zinc oxide ZnO (F4̄3m), temperature: 300 by Boltzmann equation in PET-MAD, on a structure that the potential relaxed and DFT didn't -> mean lattice thermal conductivity at 300 K by the Boltzmann equation in a learned potential 65.58 W/(m K), lattice thermal conductivity in its best direction at 300 K by the Boltzmann equation in a learned potential 65.58 W/(m K), lattice thermal conductivity in its worst direction at 300 K by the Boltzmann equation in a learned potential 65.58 W/(m K), ratio of the best direction's lattice thermal conductivity to the worst's at 300 K by the Boltzmann equation in a learned potential 1.00, mean lattice thermal conductivity with one isotope of each element at 300 K by the Boltzmann equation in a learned potential 73.95 W/(m K), mean width of the phonons, as a share of their frequency, at 300 K by the Boltzmann equation in a learned potential 0.63 % [measured: ZnO (P63mc): thermal conductivity = 0.6 W/(cm K), or 60 W/(m K)]
tin selenide SnSe₂ (Fd3̄m), temperature: 300 by Boltzmann equation in PET-MAD, on a structure that the potential relaxed and DFT didn't -> mean lattice thermal conductivity at 300 K by the Boltzmann equation in a learned potential 3.58 W/(m K), lattice thermal conductivity in its best direction at 300 K by the Boltzmann equation in a learned potential 3.58 W/(m K), lattice thermal conductivity in its worst direction at 300 K by the Boltzmann equation in a learned potential 3.58 W/(m K), ratio of the best direction's lattice thermal conductivity to the worst's at 300 K by the Boltzmann equation in a learned potential 1.00, mean lattice thermal conductivity with one isotope of each element at 300 K by the Boltzmann equation in a learned potential 3.65 W/(m K), mean width of the phonons, as a share of their frequency, at 300 K by the Boltzmann equation in a learned potential 1.70 % [measured: SnSe2 (P-3m1): thermal conductivity = 0.9 W/(m K) (single crystal, along c, 300 K, laser flash)]
Ba₂SbBr (Fd3̄m), temperature: 300 by Boltzmann equation in PET-MAD, on a structure that the potential relaxed and DFT didn't -> mean lattice thermal conductivity at 300 K by the Boltzmann equation in a learned potential 0.75 W/(m K), lattice thermal conductivity in its best direction at 300 K by the Boltzmann equation in a learned potential 0.75 W/(m K), lattice thermal conductivity in its worst direction at 300 K by the Boltzmann equation in a learned potential 0.75 W/(m K), ratio of the best direction's lattice thermal conductivity to the worst's at 300 K by the Boltzmann equation in a learned potential 1.00, mean lattice thermal conductivity with one isotope of each element at 300 K by the Boltzmann equation in a learned potential 0.75 W/(m K), mean width of the phonons, as a share of their frequency, at 300 K by the Boltzmann equation in a learned potential 4.70 %
potassium barium copper oxide K₇Ba₅Cu₇O₁₂ (Cm), temperature: 300 by Boltzmann equation in PET-MAD, on a structure that the potential relaxed and DFT didn't -> mean lattice thermal conductivity at 300 K by the Boltzmann equation in a learned potential 1.57 W/(m K), lattice thermal conductivity in its best direction at 300 K by the Boltzmann equation in a learned potential 1.67 W/(m K), lattice thermal conductivity in its worst direction at 300 K by the Boltzmann equation in a learned potential 1.39 W/(m K), ratio of the best direction's lattice thermal conductivity to the worst's at 300 K by the Boltzmann equation in a learned potential 1.21, mean lattice thermal conductivity with one isotope of each element at 300 K by the Boltzmann equation in a learned potential 1.57 W/(m K), mean width of the phonons, as a share of their frequency, at 300 K by the Boltzmann equation in a learned potential 3.66 %
lutetium hafnium oxide Lu₂HfO₅ (Imm2), temperature: 300 by Boltzmann equation in PET-MAD, on a structure that the potential relaxed and DFT didn't -> mean lattice thermal conductivity at 300 K by the Boltzmann equation in a learned potential 4.61 W/(m K), lattice thermal conductivity in its best direction at 300 K by the Boltzmann equation in a learned potential 5.07 W/(m K), lattice thermal conductivity in its worst direction at 300 K by the Boltzmann equation in a learned potential 3.77 W/(m K), ratio of the best direction's lattice thermal conductivity to the worst's at 300 K by the Boltzmann equation in a learned potential 1.35, mean lattice thermal conductivity with one isotope of each element at 300 K by the Boltzmann equation in a learned potential 4.62 W/(m K), mean width of the phonons, as a share of their frequency, at 300 K by the Boltzmann equation in a learned potential 3.00 %
CuB₃S₄ (C2/m), temperature: 300 by Boltzmann equation in PET-MAD, on a structure that the potential relaxed and DFT didn't -> mean lattice thermal conductivity at 300 K by the Boltzmann equation in a learned potential 3.14 W/(m K), lattice thermal conductivity in its best direction at 300 K by the Boltzmann equation in a learned potential 5.44 W/(m K), lattice thermal conductivity in its worst direction at 300 K by the Boltzmann equation in a learned potential 1.43 W/(m K), ratio of the best direction's lattice thermal conductivity to the worst's at 300 K by the Boltzmann equation in a learned potential 3.80, mean lattice thermal conductivity with one isotope of each element at 300 K by the Boltzmann equation in a learned potential 3.32 W/(m K), mean width of the phonons, as a share of their frequency, at 300 K by the Boltzmann equation in a learned potential 5.09 %
zinc rhodium oxide ZnRh₂O₄ (Fd3̄m), temperature: 300 by Boltzmann equation in PET-MAD, on a structure that the potential relaxed and DFT didn't -> mean lattice thermal conductivity at 300 K by the Boltzmann equation in a learned potential 46.03 W/(m K), lattice thermal conductivity in its best direction at 300 K by the Boltzmann equation in a learned potential 46.03 W/(m K), lattice thermal conductivity in its worst direction at 300 K by the Boltzmann equation in a learned potential 46.03 W/(m K), ratio of the best direction's lattice thermal conductivity to the worst's at 300 K by the Boltzmann equation in a learned potential 1.00, mean lattice thermal conductivity with one isotope of each element at 300 K by the Boltzmann equation in a learned potential 48.08 W/(m K), mean width of the phonons, as a share of their frequency, at 300 K by the Boltzmann equation in a learned potential 0.35 %
CaBeBCN (Fmmm), temperature: 300 by Boltzmann equation in PET-MAD, on a structure that the potential relaxed and DFT didn't -> mean lattice thermal conductivity at 300 K by the Boltzmann equation in a learned potential 19.07 W/(m K), lattice thermal conductivity in its best direction at 300 K by the Boltzmann equation in a learned potential 29.17 W/(m K), lattice thermal conductivity in its worst direction at 300 K by the Boltzmann equation in a learned potential 7.48 W/(m K), ratio of the best direction's lattice thermal conductivity to the worst's at 300 K by the Boltzmann equation in a learned potential 3.90, mean lattice thermal conductivity with one isotope of each element at 300 K by the Boltzmann equation in a learned potential 19.99 W/(m K), mean width of the phonons, as a share of their frequency, at 300 K by the Boltzmann equation in a learned potential 0.91 %